We ran r2SCAN on La₂MgAu₄Sn₃ in P-4m2 and found that its density ρ is 10.1 g cm⁻³.
When Sr₃PbO₄ in Fmm2 is calculated with r2SCAN, the density ρ is 6.35 g cm⁻³, the ΔE vs. competing phases is 10 meV/atom and the cohesive energy (E_coh) is 4.97 eV atom⁻¹.
We ran r2SCAN on HoScOs in P-62m and found that its density ρ is 10.50 g cm⁻³, its ΔE vs. competing phases is 8 meV/atom and its D(E_F) is 0.22 per eV per atom.
When alpha-PbO2-type SnO2 in Pbcn is calculated with r2SCAN, the density ρ is 7.03 g cm⁻³ and the cohesive energy (E_coh) is 4.83 eV atom⁻¹. Measurements on SnO2 (P42/mnm) find a cohesive energy of 330 kcal/mol. Measurements on SnO2 (cassiterite, P42/mnm) find a density of 6.99 g/cm³ (pure material).
When Sc₄NiZn in F-43m is calculated with r2SCAN, the density ρ is 4.28 g cm⁻³, the ΔE vs. competing phases is 9 meV/atom, the cohesive energy (E_coh) is 4.01 eV atom⁻¹ and the D(E_F) is 1.24 per eV per atom.
We ran r2SCAN on Ni₄P glass (remark: a learned potential made the glass) and found that its density ρ is 8.182 g cm⁻³, its average CN is 11.8, its bond length (mean) is 2.452 Å and its energy of formation is -0.250 eV atom⁻¹.
We ran r2SCAN+rVV10 on Se-Ge-Sb glass (25 at.% Ge and 16 at.% Sb, balance Se) (remark: a learned potential made the glass) and found that its density ρ is 4.740 g cm⁻³, its Young's modulus of elasticity is 20.829 GPa, its average CN is 2.690, its bond length (mean) is 2.493 Å and its energy of formation is -0.180 eV atom⁻¹.
We ran a learned potential on Te-Ge-Sb glass (36 at.% Ge and 19 at.% Sb, balance Te) and found that its density ρ is 5.606 g cm⁻³, its atomic density is 31.640 atoms/nm³ and its mean coordination number (MCN) is 3.180.
We ran vdW-DF3-opt2 on NbSe5 in Cmcm and found that its density ρ is 5.50 g cm⁻³, its ΔE vs. competing phases is 49 meV/atom and its D(E_F) is 0.28 per eV per atom.
When ordered Ni₂Ge₀.₅Si₀.₅ in P4/mmm is calculated with PBEsol, the density ρ is 7.388 g cm⁻³, the mean nearest-neighbor separation is 2.285 Å, the cell length a is 3.623 Å, the unit cell dimension c is 5.745 Å and the average Ni-site bond length (4 nearest neighbors) is 2.312 Å.
When KYMnWO6 in P21 is calculated with r2SCAN+U, the density ρ is 6.11 g cm⁻³ and the ΔE vs. competing phases is 12 meV/atom.
When pyrochlore Ca₂Ir₂O₇ is calculated with r2SCAN, the density ρ is 7.24 g cm⁻³, the ΔE vs. competing phases is -13 meV/atom, the cohesive energy (E_coh) is 5.28 eV atom⁻¹ and the D(E_F) is 0.44 per eV per atom.
When RbAuS in Cmcm is calculated with r2SCAN, the density ρ is 5.750 g cm⁻³, the mean nearest-neighbor separation is 2.670 Å, the cell length a is 6.648 Å, the unit cell dimension b is 8.149 Å, the unit cell dimension c is 6.706 Å and the average Rb-site bond length (13 nearest neighbors) is 3.678 Å. When it is measured, a = 6.639, b = 8.119, c = 6.596 Å (diffraction, on the paper's own axes).
We ran r2SCAN on Fe-B-Ni-Si glass (22 at.% B, 14 at.% Ni and 7 at.% Si, balance Fe) (remark: a learned potential made the glass) and found that its density ρ is 7.196 g cm⁻³, its average CN is 12.07, its bond length (mean) is 2.443 Å and its energy of formation is -0.049 eV atom⁻¹.
We ran r2SCAN on SrFe₄Sb₁₂ in Im-3 and found that its density ρ is 7.50 g cm⁻³.
When LuTaN2 in P63/mmc is calculated with r2SCAN, the density ρ is 13.71 g cm⁻³, the mean nearest-neighbor separation is 2.254 Å, the cell length a is 3.138 Å, the unit cell dimension c is 10.91 Å and the average Ta-site bond length (6 nearest neighbors) is 2.240 Å.